With r2SCAN, from the Fermi surface, we obtain for NbVB4 (space group P6/mmm) an average plasma frequency ωp of 6.52 eV. Calculations on alpha-quartz SiO₂ with AFQMC on cohesion (with the RPA's size correction) yield an AFQMC cohesive energy of 6.47 eV/atom and a relative correlation contribution to the cohesive energy of 29 %. As measured, it has a cohesive energy of 1857 kJ/mol (α-quartz, 298 K, atomisation enthalpy at 25 °C). Calculations on rock-salt KCl with PET-OMAD-S (machine-learned potential) yield a volume per atom of 30.4 Å³ per atom. In the lab, it shows a volume of 30.94 Å³/atom (diffraction). Calculations on low-cristobalite GaPO₄ with r2SCAN yield a volume per atom of 14.0 Å³ per atom. As measured, GaPO4 (C2221) has a volume of 13.89 Å³/atom (diffraction).